Computed values

Crystal & Space group & System & experiment & Theory & Remark & Result \\
\hline
Cu(SCN)2 & P-1 & - & - & r2SCAN+rVV10 & - & average atomic basin volume of copper from Bader analysis 11.1 Å³; average atomic basin volume of carbon from Bader analysis 10.0 Å³; average atomic basin volume of nitrogen from Bader analysis 17.4 Å³; average atomic basin volume of sulfur from Bader analysis 25.5 Å³ \\
CdGeP2O8 & No. 12 & - & - & HSE06 & - & calculated minimum direct band gap 5.24 eV; calculated band gap in the presence of spin-orbit coupling 4.87 eV \\
Ni2IrV2Si4 & No. 156 & +2% [0001] uniaxial strain, lateral dimensions fixed & - & rMS-RPBEl & - & net spin moment 0.19 μ_B/atom \\
YSb2O4Cl & P4/mmm & - & - & BLYP+U & - & effective mass of electrons 0.31 m_0 \\
MgHgCl4 & C2/m & - & - & r2SCAN+rVV10 & - & Mg–Cl nearest-neighbor distance 2.52 Å; Hg–Cl nearest-neighbor distance 2.65 Å \\
VNaK2F6 & No. 166 & - & - & r2SCAN+U & - & E_above_hull 0.0 meV atom⁻¹; mass per unit volume 3.10 g cm⁻³ \\
Ga3Rh2Mg & No. 65 & - & - & r2SCAN & - & E_form -0.56 eV atom⁻¹ \\
InTbSb2 & No. 156 & - & - & r2SCAN+rVV10 & 4f levels left out; without spin-orbit coupling & calculated band gap 0.20 eV \\
La2AsSe & No. 141 & - & - & r2SCAN+rVV10 & - & mean energy of the filled arsenic 4p states measured from the Fermi level -2.64 eV; Se 4p electron count per atom (filled states) 4.5; mean energy of the filled selenium 4p states measured from the Fermi level -4.26 eV \\
SnPb2S2Se & No. 156 & - & - & r2SCAN & doubtful & direction-averaged hole mass m_h (harmonic mean) 0.104 m_0 \\
Ag2GaIO6 & R3 & - & - & r2SCAN+rVV10 & - & E_form -0.76 eV atom⁻¹ \\
Fe2O3 & C2/m & - & Fe2O3 (R-3c): Young's modulus = 228 GPa (298 K); Fe2O3 (hematite, R-3c): bulk modulus = 207 GPa (298 K, adiabatic, polycrystalline average), shear modulus = 91 GPa (298 K, isotropic average) & HSE06+D3 & - & K_HSE06 92 GPa; elastic shear modulus μ at the HSE06 level 39 GPa; HSE06 Young's modulus 103 GPa \\